According to MS2, CdZnS2 (P-4m2) has a hole mass (harmonic mean over directions) of 0.368 m_e. At the linear response in PBEsol level, rhombohedral ScMg₄ (R-3m) shows an electron-phonon coupling λ of 0.30. At the DFT-PBEsol level, cubic BN (F-43m) (at a pressure of 2 GPa) shows a lattice constant a of 3.601 Å, a density of 3.530 g/cm³, a mean distance to the nearest neighbour of 1.559 Å, a shortest distance from N to its first shell of neighbours of 1.559 Å, a longest distance from N to its first shell of neighbours of 1.559 Å and a change in volume of -0.511 %. In the lab, BN (zincblende, F-43m) at ambient pressure shows a = 3.615 Å (298 K) and a density of 3.45 g/cm³ (experimental, not X-ray). According to r2SCAN+U, monoclinic Cr₃O₅ (C2/m) has a density of 4.57 g/cm³, an energy above competing phases of 121 meV/atom and a states at Fermi level of 0.40 per eV per atom. According to DFT-PBEsol, trigonal PdAuSnSb (P3m1) has a lattice constant a of 4.216 Å, a lattice constant c of 5.538 Å, a density of 10.59 g/cm³ and a mean distance to the nearest neighbour of 2.752 Å. At the DFT (LDA) level, tetragonal Zn₂SeTe (P-4m2) (+3% uniaxial strain parallel to [001]) shows a mean electron mass of 0.08 m_e. At the DFT (r2SCAN) level, TiAl3-type NbGa₃ (+1.5% biaxial (001) strain at constant perpendicular cell length) (remark: doubtful) shows a Drude plasma energy (in the basal plane) of 2.076 eV. At the DFT-PBE level, orthorhombic TaMnCo₂As₂ (Pmn2₁) shows a density of 10.26 g/cm³, a cohesive energy of 4.98 eV/atom and a states at Fermi level of 0.52 per eV per atom. According to DFT (r2SCAN), orthorhombic Sm₃Hg₅ (Cmcm) has a density of 11.82 g/cm³, an energy above competing phases of -23 meV/atom and a states at Fermi level of 0.56 per eV per atom. According to DFT (r2SCAN), triclinic ScP₃O₈F₂ (P1) has an electronic permittivity of 2.38, a lowest optical vibration at Γ of 64 cm⁻¹ and a highest vibration at Γ, with the longitudinal shift of 1359 cm⁻¹. At the a Pourbaix diagram (r2SCAN, with tabulated energies of ions and oxides) level, cubic PdTe (Fm-3m) (pH: 7) shows a driving force to decompose in water at pH 7 and 1.23 V of 2.04 eV per atom, a share of its atoms other than O and H that dissolve or leave as gas at pH 7 and 1.23 V of 50 % and a volume of the solids with oxygen that it turns into at pH 7 and 1.23 V, over its own of 0.6. At the LAK level, zinc-blende GaP (F-43m) shows a volume of 21.0 Å³/atom. When it is measured, the volume is 20.24 Å³/atom (diffraction).